DFT results

Q: What does LDA give for Sr2NCl (space group R-3m)?
A: The cell volume per atom is 21.6 A^3/atom.
Experiment gives it a volume of 22.81 Å³/atom (diffraction).

Task: estimate the r2SCAN result for Hf<sub>4</sub>B<sub>2</sub>O (space group R-3m).
Answer: shear modulus of elasticity 107 GPa and Young's modulus 269 GPa

Q: What does PBEsol give for CuMo (space group P4/mmm)?
A: The near-Fermi-level density of states (DOS, window half-width ≈ 0.2 eV) is 0.686 states/eV per atom, the avg. Fermi velocity v<sub>F</sub> is 5.766 10⁵ m/s, the intraband plasma frequency ω<sub>p</sub> (isotropic average) is 7.623 eV, the ω<sub>p</sub> (basal plane) is 8.735 eV, the free-carrier plasma energy in the c direction is 4.660 eV and the bulk resistivity × MFP, directional mean is 5.954 10⁻¹⁶ Ω m².

Q: What does HSE06+D3 give for gamma′-GaSe?
A: The computed E<sub>g</sub> is 1.67 eV.
When GaSe (ε) is measured, the band gap is 2.0 eV (298 K, direct).

Task: estimate the LAK result for NbTaTiHfN<sub>4</sub> (space group P2) (2/2 superlattice) (remark: doubtful: it includes the strain energy of another functional's geometry).
Answer: ΔH<sub>f</sub> -1.37 eV/atom

Task: estimate the PBE+D3(BJ) result for rock-salt BaTe (space group Fm-3m) (uniaxial strain ε = -1.5% along [110]).
Answer: computed E<sub>g</sub> 1.51 eV

Task: estimate the PBEsol result for Sc<sub>8</sub>AlYN<sub>10</sub> (space group Cmmm).
Answer: cell volume per atom 11.3 A^3/atom

Task: estimate the r2SCAN result for Rb2NaCrS4 (space group Fddd).
Answer: net spin moment 0.00 Bohr magnetons per atom

Q: What does PET-OMAD-S (machine-learned potential) give for BPS<sub>4</sub> (space group I-4)?
A: The min. optical phonon freq. at Γ (imag. as negative) is 120.1 1/cm, the average κ<sub>L</sub> at 300 K is 15.43 W/(m·K), the lattice thermal conductivity perpendicular to the c axis at 300 K is 14.62 W/(m·K), the c-axis lattice thermal conductivity at 300 K is 17.03 W/(m·K) and the lattice thermal conductivity (κ<sub>xx</sub> + κ<sub>yy</sub> + κ<sub>zz</sub>)/3 at 300 K with one isotope per element is 15.66 W/(m·K).

Task: estimate the PBE result for Cr<sub>13</sub>V<sub>3</sub> (space group Pm-3m).
Answer: mass density 7.27 g/cm3, energy relative to competing phases 2 meV per atom, cohesive energy of the solid 4.40 eV/atom and density of states at the Fermi energy 0.52 per eV per atom

Task: estimate the r²SCAN+rVV10 result for CuNaCl<sub>2</sub> (space group R-3m).
Answer: ΔH<sub>f</sub> -1.29 eV/atom

Task: estimate the r2SCAN result for SnZnY (space group P3m1).
Answer: bulk modulus 69 GPa

Q: What does HSE06+D3 give for InMg<sub>2</sub>RbCl<sub>6</sub> (space group P2<sub>1</sub>/m)?
A: The ΔH<sub>f</sub> is -1.92 eV/atom.

Q: What does PBEsol give for rock-salt SrSe?
A: The a-axis lattice constant is 6.204 Å, the mass density is 4.633 g/cm3, the avg. NN distance r<sub>NN</sub> is 3.102 Å and the average distance from Se to its 6 nearest neighbors is 3.102 Å.
Experimentally, it has a = 6.243 Å (NaCl type, 298 K) and a density of 4.54 g/cm³.

Task: estimate the G₀W₀@r²SCAN result for CrSr<sub>2</sub>O<sub>3</sub> (space group Immm) (start: r²SCAN).
Answer: G0W0 quasiparticle band gap (r2SCAN starting point) 1.92 eV, smallest same-spin direct gap from G0W0 on top of r²SCAN 2.00 eV, spin splitting of the conduction band edge (r2SCAN+G0W0) 0.00 eV and spin splitting ΔE<sub>VBM</sub> (G₀W₀/r²SCAN) 0.00 eV

Q: What does r2SCAN give for PtLu<sub>2</sub>Si (space group Fm-3m)?
A: The energy width of the hyperbolic regime is 0.00 eV, the C* (CIE L*C*h) is 8, the lightness L* is 72, the CIELAB a* is 7, the CIE b* is -3 and the minimum plasma energy over polarizations is 5.28 eV.

Q: What does derived from perturbation theory for the dielectric response (r²SCAN) give for BiSeI (space group Pmmn)?
A: The Δn (in-plane) is 1.390.

Task: estimate the r²SCAN+rVV10 result for Tl<sub>2</sub>SeCl<sub>2</sub>F<sub>4</sub> (space group I4/mmm).
Answer: mass density 4.92 g/cm3, energy relative to competing phases 75 meV per atom and cohesive energy of the solid 3.01 eV/atom

Task: estimate the r2SCAN result for TaAu<sub>2</sub>CsS<sub>4</sub> (space group P2).
Answer: mass density 5.57 g/cm3 and cohesive energy of the solid 4.24 eV/atom

Task: estimate the PBE result for KCu2Se2 (space group I4/mmm) (no spin).
Answer: mass density 4.87 g/cm3, cohesive energy of the solid 3.17 eV/atom and density of states at the Fermi energy 0.57 per eV per atom

Task: estimate the r2SCAN result for the (010) surface of ZrTi2N3 (space group Immm) (8.8 Å film).
Answer: E<sub>vac</sub> − E<sub>F</sub> 2.45 eV

Q: What does PBEsol give for Pd<sub>2</sub>B (space group P-3m1)?
A: The cell volume per atom is 12.5 A^3/atom.
In the lab, Pd2B (Pnnm) shows a volume of 12.47 Å³/atom (diffraction).

Q: What does r²SCAN+rVV10 give for orthorhombic HfSrO<sub>3</sub> (space group Pnma)?
A: The hole self-trapping energy is 0.54 eV and the position of the hole polaron level relative to the valence band edge is 1.59 eV.

Task: estimate the r2SCAN result for PaYO<sub>4</sub> (space group P4/mmm).
Answer: cell volume per atom 12.8 A^3/atom

Task: estimate the r2SCAN result for Al<sub>4</sub>Gd (space group Imma).
Answer: maximum magnetic moment on an individual atom 7.16 μB, μ_0M_s 0.00 T, magnitude of the spin polarization at the Fermi level 0.0 % and energy of the lowest non-ferromagnetic order relative to the ferromagnetic state -34 meV per magnetic atom

Task: estimate the r2SCAN result for SnPtZr (space group P-62c).
Answer: net spin moment 0.00 Bohr magnetons per atom

Task: estimate the LDA (VWN) result for Co<sub>4</sub>ScHfSi<sub>4</sub> (space group Cmmm).
Answer: computed E<sub>g</sub> 0.00 eV

Q: What does r2SCAN give for GaLuF<sub>6</sub> (space group P4<sub>2</sub>/mcm)?
A: The mass density is 6.51 g/cm3, the energy relative to competing phases is 60 meV per atom and the cohesive energy of the solid is 5.14 eV/atom.

Q: What does PBE+D3 give for In2PAs (space group P-4m2)?
A: The ΔH<sub>f</sub> is -0.26 eV/atom.

Q: What does HSE06 give for PdAg<sub>2</sub>O<sub>2</sub> (space group Immm)?
A: The computed minimum direct energy gap is 2.23 eV and the mass density is 8.42 g/cm3.

Q: What does PBEsol give for InTi<sub>3</sub>N (space group Pm-3m)?
A: The cell volume per atom is 14.3 A^3/atom.

Q: What does r²SCAN+rVV10 give for NaKSO<sub>4</sub> (space group P3m1)?
A: The ΔH<sub>f</sub> is -2.04 eV/atom.